DFT results

Co2Al3Si (Pn-3m) by r2SCAN → coefficient of linear expansion at room temperature averaged over the three principal axes 9.482 ppm/K, thermodynamic Grüneisen parameter γ<sub>th</sub> at room temperature 1.521, isobaric heat capacity C<sub>p</sub> at room temperature 136.80 J/(mol K), standard entropy at 298.15 K 148.68 J/(mol K)
cubic strontium difluoride (SrF2) (Fm-3m, no. 225), fluorite (C1) input geometry by PBEsol → coefficient of linear expansion at room temperature averaged over the three principal axes 17.82 ppm/K, thermodynamic Grüneisen parameter γ<sub>th</sub> at room temperature 1.682, isobaric heat capacity C<sub>p</sub> at room temperature 69.78 J/(mol K), standard entropy at 298.15 K 82.05 J/(mol K); vs lab value: linear thermal expansion coefficient = 18.4 10⁻⁶/K (293 K), Grüneisen parameter = 1.62 (fluorite, thermal expansion data), heat capacity = 69.9 J/(mol K) (polycrystal, cast), standard entropy = 82.1 J/(mol K) (298 K)
B1 calcium monoselenide (CaSe) by r2SCAN → coefficient of linear expansion at room temperature averaged over the three principal axes 14.01 ppm/K, thermodynamic Grüneisen parameter γ<sub>th</sub> at room temperature 1.458, isobaric heat capacity C<sub>p</sub> at room temperature 48.40 J/(mol K), standard entropy at 298.15 K 68.96 J/(mol K); vs lab value: heat capacity = 11.5 cal/(mol K) (298.15 K), standard entropy = 67 J/(mol K) (B1, 298.15 K)
PtSnMo<sub>6</sub> (Pm-3, no. 200) by r2SCAN → coefficient of linear expansion at room temperature averaged over the three principal axes 5.951 ppm/K, thermodynamic Grüneisen parameter γ<sub>th</sub> at room temperature 1.904, isobaric heat capacity C<sub>p</sub> at room temperature 188.64 J/(mol K), standard entropy at 298.15 K 245.44 J/(mol K)
SnHfPd<sub>6</sub> (Fm-3m, no. 225) by PBEsol → coefficient of linear expansion at room temperature averaged over the three principal axes 10.69 ppm/K, thermodynamic Grüneisen parameter γ<sub>th</sub> at room temperature 2.408, isobaric heat capacity C<sub>p</sub> at room temperature 197.36 J/(mol K), standard entropy at 298.15 K 296.80 J/(mol K)
tetragonal zircon BiVO4 (I41/amd) by PBEsol → coefficient of linear expansion at room temperature averaged over the three principal axes 6.911 ppm/K, linear thermal expansion coefficient perpendicular to the c axis at room temperature 4.233 ppm/K, linear thermal expansion coefficient parallel to the c axis at room temperature 12.27 ppm/K, thermodynamic Grüneisen parameter γ<sub>th</sub> at room temperature 1.088, isobaric heat capacity C<sub>p</sub> at room temperature 117.18 J/(mol K), standard entropy at 298.15 K 144.30 J/(mol K); vs lab value: BiVO4 (monoclinic, C2/c): linear thermal expansion coefficient = 4.664 10⁻⁶/K (ceramic, 298 to 508 K, dilatometry)
rock-salt calcium monotelluride (CaTe) (Fm-3m, no. 225) by LDA → coefficient of linear expansion at room temperature averaged over the three principal axes 14.57 ppm/K, thermodynamic Grüneisen parameter γ<sub>th</sub> at room temperature 1.465, isobaric heat capacity C<sub>p</sub> at room temperature 49.00 J/(mol K), standard entropy at 298.15 K 78.68 J/(mol K); vs lab value: standard entropy = 80.8 J/(mol K) (298 K)
rock-salt zirconium(IV) carbide (ZrC) by PET-OMAD-S (machine-learned potential) → coefficient of linear expansion at room temperature averaged over the three principal axes 4.318 ppm/K, thermodynamic Grüneisen parameter γ<sub>th</sub> at room temperature 1.198, isobaric heat capacity C<sub>p</sub> at room temperature 38.22 J/(mol K), standard entropy at 298.15 K 34.80 J/(mol K); vs lab value: linear thermal expansion coefficient = 6.74 10⁻⁶/K (face-centred cubic, ceramic), heat capacity = 9.13 cal/(mol K) (298.15 K), standard entropy = 7.96 cal/(mol K) (single crystal, 298.15 K)
VS (vanadium(II) sulfide) (P-6m2, no. 187) by r2SCAN → coefficient of linear expansion at room temperature averaged over the three principal axes 8.622 ppm/K, thermodynamic Grüneisen parameter γ<sub>th</sub> at room temperature 1.677, isobaric heat capacity C<sub>p</sub> at room temperature 43.46 J/(mol K), standard entropy at 298.15 K 39.62 J/(mol K); vs lab value: VS (B8, P63/mmc): standard entropy = 60.7 J/(mol K) (298 K)
calcite-type gallium orthoborate (GaBO3) by r2SCAN → coefficient of linear expansion at room temperature averaged over the three principal axes 5.747 ppm/K, thermodynamic Grüneisen parameter γ<sub>th</sub> at room temperature 1.240, isobaric heat capacity C<sub>p</sub> at room temperature 75.80 J/(mol K), standard entropy at 298.15 K 60.30 J/(mol K)
tetragonal hafnium(II) hydride (HfH2) by PBEsol → coefficient of linear expansion at room temperature averaged over the three principal axes 5.556 ppm/K, thermodynamic Grüneisen parameter γ<sub>th</sub> at room temperature 1.351, isobaric heat capacity C<sub>p</sub> at room temperature 29.463 J/(mol K), standard entropy at 298.15 K 40.50 J/(mol K)
RuFeSi<sub>2</sub> (P4/mmm, no. 123) by PBEsol → coefficient of linear expansion at room temperature averaged over the three principal axes 8.699 ppm/K, thermodynamic Grüneisen parameter γ<sub>th</sub> at room temperature 2.162, isobaric heat capacity C<sub>p</sub> at room temperature 88.68 J/(mol K), standard entropy at 298.15 K 89.56 J/(mol K)